Crystal; Symmetry; Theory; Remark; Result; experiment
Cu6NbO8; F222; r2SCAN+U; -; "V_zz at the Nb nucleus -2.24 ×10²¹ V/m²; electric field gradient asymmetry η at the niobium nucleus 0.80; magnitude of the Nb quadrupole coupling constant 17.3 MHz; max. NQR freq. (Nb) 2.73 MHz"; -
zircon-type ScAsO4; I41/amd; r²SCAN; -; "first moment of the normalized scandium partial phonon density of states 264 cm-1; first moment of the normalized arsenic partial phonon density of states 340 cm-1; first moment of the normalized oxygen partial phonon density of states 469 cm-1"; -
VAt2Cl; Cmcm; r2SCAN+rVV10; -; "μ_0M 0.18 T; Fermi-level spin polarization 100 %"; -
Mg2InOsO6; R3; r²SCAN; -; "computed lowest direct bandgap 1.38 eV; computed E_g (with SOC) 1.15 eV"; -
Ag(110)/KLaTe2(0001), coincidence cell 3; -; r2SCAN+rVV10 with HSE06 band edges; this method failed a lab check: a barrier's change between two metals on one substrate; "Schottky barrier to the conduction band 1.99 eV; Schottky barrier to the valence band -0.0315 eV"; -
CoRuRh2; P4/mmm; r²SCAN; -; "unscreened plasma energy of the conduction electrons 6.88 eV; lowest unscreened intraband plasma energy over electric-field directions 5.89 eV; lowest-energy plasmon 9.27 eV; −Re(ε)/Im(ε) at a wavelength of 633 nm 0.75; absorptance averaged over the solar spectrum in the opaque limit 22 %; daylight transmittance of a 10 nm film 10 %"; -
Ba2SrAl2Ge2; Immm; r²SCAN; -; "single-crystal elastic constant C11 97.8 GPa; single-crystal elastic constant C12 14.4 GPa; single-crystal elastic constant C13 17.7 GPa; single-crystal elastic constant C22 63.6 GPa; single-crystal elastic constant C23 20.3 GPa; single-crystal elastic constant C33 63.6 GPa"; -
Ca2CoIr3Ge4; P-4m2; r²SCAN; -; "orbital-resolved DOS at E_F for Ca 3d (eV⁻¹ per Ca atom) 0.28; orbital-resolved DOS at E_F for Co 3d (eV⁻¹ per Co atom) 0.59; orbital-resolved DOS at E_F for Ir 5d (eV⁻¹ per Ir atom) 0.44; orbital-resolved DOS at E_F for Ge 4s (eV⁻¹ per Ge atom) 0.046; orbital-resolved DOS at E_F for Ge 4p (eV⁻¹ per Ge atom) 0.31"; -
Sr2MgPt; Cmcm; r²SCAN; -; electronic density of states N(E_F) with SO coupling 0.65 per eV per atom; -
NbRuPtCu; Pmmm; r²SCAN; -; "unscreened plasma frequency 3.73 eV; rms Fermi velocity ⟨v_F²⟩^(1/2) 5.99 ×10⁵ m/s; bulk resistivity × electron mean free path 22.9 ×10⁻¹⁶ Ω m²; smallest principal plasma frequency 3.44 eV; maximum plasma energy ħω_p 4.13 eV; ρ_0λ along the best axis 20.0 ×10⁻¹⁶ Ω m²"; -
Ag3Hg2In3Te8; P-4; r2SCAN+rVV10; -; "square root of the c-axis mean-square displacement (MSD) of Te at 298 K 0.146 Å; rms displacement of Te perpendicular to c at 298 K 0.140 Å"; -
α-indium(III) selenide; R3m; r2SCAN+rVV10; -; volume per atom 29.7 A^3/atom; volume 27.25 Å³/atom (diffraction)
rhombohedral perovskite BiAlO3; -; r²SCAN; -; "(s11 + s12) at T = 0 K 2.48 1/TPa; elastic compliance S13 at 0 K -0.34 1/TPa; elastic compliance S33 at 0 K 4.35 1/TPa"; -
amorphous Si–B–O–N (33.3 at.% Si, 6.3 at.% B, 29 at.% O and 31.4 at.% N); -; r2SCAN+rVV10; a learned potential made the glass; "longitudinal sound speed c_L 8.24 km/s; shear wave speed 4.77 km/s"; -
α-uranium; -; PBEsol+SOC; -; volume per atom 19.3 A^3/atom; volume 20.58 Å³/atom (diffraction)
Cs3Rb2InBr6; C2/m; r2SCAN+rVV10; -; "single-crystal elastic constant C44 16.3 GPa; single-crystal elastic constant C55 4.7 GPa; single-crystal elastic constant C66 3.3 GPa; single-crystal elastic constant C15 6.0 GPa; single-crystal elastic constant C25 -3.3 GPa; single-crystal elastic constant C35 -3.0 GPa"; -